At the r2SCAN+rVV10 level, intermetallic Sr<sub>2</sub>Rh<sub>3</sub>AgBi<sub>4</sub> [P-4m2] shows an absorption cross section per particle volume (C<sub>abs</sub>/V) for a small sphere immersed in water, 400 to 700 nm of 25 μm²/μm³ and an absorption cross section per particle volume (C<sub>abs</sub>/V) for a small sphere immersed in water, 700 to 1350 nm of 7.8 μm²/μm³.
At the HSE06 level, C9H14N3O10S3Sm [P-1] (remark: 4f levels left out) shows a calculated minimum vertical gap between the valence and conduction bands of 4.50 eV.
According to r2SCAN+U and HSE06, strontium vanadium oxide (Sr<sub>4</sub>V<sub>4</sub>O<sub>11</sub>) [Pm] has a C<sub>44</sub> of 78.6 GPa, a C<sub>55</sub> of 73.0 GPa, a C<sub>66</sub> of 88.8 GPa, a C<sub>15</sub> of 11.2 GPa, a C<sub>25</sub> of 12.0 GPa and a C<sub>35</sub> of 10.2 GPa.
At the RPBE level, iron monoaluminide [Pm-3m] shows a spin moment per Fe atom of 1.29 Bohr magnetons. In experiments on FeAl (Pm-3m), the ordered moment is 0 μB (for Fe).
At the r2SCAN level, Ba2SrPoO6 [R-3] shows an energy above hull (E<sub>hull</sub>) of 0.0 meV per atom, an atomisation energy per atom of 4.84 eV per atom, a ρ of 6.56 g/cm³ and an energy of formation including the spin-orbit interaction of -2.259 eV per atom.
At the r2SCAN level, intermetallic Ba<sub>4</sub>AgAu<sub>3</sub> [Pm] shows a C<sub>44</sub> of 16.1 GPa, a C<sub>55</sub> of 13.7 GPa, a C<sub>66</sub> of 15.9 GPa, a C<sub>15</sub> of -0.7 GPa, a C<sub>25</sub> of 0.5 GPa and a C<sub>35</sub> of 0.9 GPa.
At the r2SCAN+U level, rubidium strontium manganese fluoride (Rb<sub>4</sub>SrMn<sub>3</sub>F<sub>12</sub>) [Im-3m] shows an E<sub>form</sub> of -3.18 eV per atom.
According to PBEsol, sodium gold sulfide (NaAuS<sub>3</sub>) [C2/c] has an E<sub>form</sub> of -0.35 eV per atom.